Crystal & Space group & Case & Theory & Remark & Result & experiment \\
\hline
PS2F & Pnna & - & r²SCAN+rVV10 & - & average volume per atom 21.1 Å³/atom & - \\
ZnBe3Se4 & P-43m & Li on the Zn site & r²SCAN with HSE06 band edges & further charges may be stable & photoluminescence linewidth at 300 K for recombination of a conduction-band electron with the defect in charge state 0 0.40 eV & - \\
Ti2Ni5Pt & Pbam & - & r2SCAN meta-GGA & - & N(E_F) including spin-orbit coupling 0.16 per eV per atom; atomization energy per atom with SOC 5.21 eV/atom & - \\
SrZnSi & P63/mmc & holes & HSE06+SOC & - & Seebeck coefficient α for a doping density of 1e+18/cm³ at 900 K 1 μV K⁻¹; Seebeck coefficient α for a doping density of 1e+20/cm³ at 900 K 12 μV K⁻¹; Seebeck coefficient α for a doping density of 1e+21/cm³ at 900 K 47 μV K⁻¹ & - \\
BaCa3Te4 & P4/mmm & - & CAM-B3LYP+SOC & - & average volume per atom 36.3 Å³/atom & - \\
Co2MnPaO6 & P1 & - & r²SCAN+U & - & energy above the ground-state hull 80 meV per atom; ρ_calc 7.04 g/cc; ΔH_f (incl. SOC) -2.334 eV/atom & - \\
C16H17IO3 & P-1 & - & r²SCAN+rVV10 & - & principal EFG component V_zz at the I site 103 ×10²¹ V/m²; asymmetry parameter of the electric field gradient at I 0.09; magnitude of the I quadrupole coupling constant 1720 MHz; highest ν_NQR(I) 515 MHz & - \\
MgMnCo2C & P4/mmm & - & r2SCAN meta-GGA & - & nearest-neighbour Co–C distance 1.93 Å; nearest-neighbour Mn–C distance 1.96 Å; nearest-neighbour Mg–Mn distance 2.73 Å & - \\
Sr2Mg0.5Ca0.5WO6 & I4/m & configurationally random alloy & r2SCAN meta-GGA & The cell didn't keep the structure that is given, since the atoms of one kind of site moved 0.32 Å together, so its values are those of a distorted form & ΔE_f -3.02 eV/atom & - \\
La2CoTiS5 & P21/m & - & r²SCAN+rVV10 & - & ρ_calc 5.00 g/cc; energy relative to competing phases 91 meV per atom; atomization energy per atom 5.60 eV/atom & - \\
BPSe4 & I-4 & - & HSE06+SOC & - & relaxation-time-normalized electrical conductivity of the undoped crystal parallel to the a axis at 900 K 1.8e-05 ×10¹⁸ per Ω m s; conductivity-to-relaxation-time ratio (undoped, c direction, 900 K) 2.9e-05 ×10¹⁸ per Ω m s & - \\
HfNbSi4C6 & Cm & - & DFT (PBEsol) & - & frequency of the lowest Γ-point optical mode (negative values denote imaginary frequencies) 111.9 cm^-1 & - \\
NaY3SiS7 & P63 & - & r2SCAN meta-GGA & - & average volume per atom 20.5 Å³/atom & volume 19.64 Å³/atom (diffraction) \\
Au2InGaSe2Te2 & C2 & - & PET-OMat-S (machine-learned potential) & - & average volume per atom 29.9 Å³/atom & - \\
BaGa2Se4 & Cccm & at 600 K & r²SCAN+rVV10 & - & third- to second-order force ratio F_3/F_2 in percent at classical thermal displacements 27; percent 4-phonon contribution to τ⁻¹ of heat-carrying phonons 13; percentage of κ_lat carried by phonon coherences 10 & - \\
Si2N2O & Cmc21 & defect pair of a vacant N site and C on the N site & HSE06 hybrid DFT & C_N–v_N(+1) can rearrange into a lower defect; C_N–v_N(0) can rearrange into a lower defect; C_N–v_N can rearrange into a lower defect & donor level (0/+1) above E_v 1.56 eV; donor ionization energy (0/+1) 5.05 eV & - \\
Zr2VS2Se4 & P3m1 & - & PBEsol+DMFT & - & largest lasting magnetic moment of any d shell in the paramagnetic regime 1.202 μ_B; max. instantaneous d moment 2.033 μ_B; quasiparticle mass enhancement factor m*/m_b 2.135 & - \\
cubic Cu3N & - & +0.8% equibiaxial strain in (110) & LC-ωPBE & - & computed direct gap E_g,dir 5.754 eV & Cu3N (Pm-3m): smallest direct gap 1.79 eV (direct Tauc gap, N-rich film sputtered in pure N2 at 3.5 Pa, surface oxidised, transmission) \\
RuB & Immm & - & r2SCAN meta-GGA & - & volume-normalized absorption cross section of a small nanosphere in water (400–700 nm) 14 μm²/μm³; volume-normalized absorption cross section of a small nanosphere in water (700–1350 nm) 6.5 μm²/μm³ & - \\
Nb2N3 & Pnma & (101)-oriented surface & r2SCAN meta-GGA & - & γ_surf 1.71 J/m^2 & - \\
SnP2O7 & P212121 & - & HSE06 hybrid DFT & - & computed direct gap E_g^dir 5.69 eV; ρ_calc 3.48 g/cc; energy relative to competing phases 38 meV per atom & - \\
D022 TiAl3 & - & - & B3LYP & - & ΔE_f -0.45 eV/atom & formation enthalpy -142.26 kJ/mol (298 K) \\
ScZrGe2 & Amm2 & - & r2SCAN meta-GGA & - & resistivity × MFP, worst axis 46.5 ×10⁻¹⁶ Ω m² & - \\
BaMg2Si2O7 & C2/c & - & r²SCAN shifted to the HSE06 gap & - & RI at 589 nm (vibration direction 10° from a) 1.64; refractive index n_b at 589 nm 1.65; refractive index (589 nm, 10° from c) 1.66 & - \\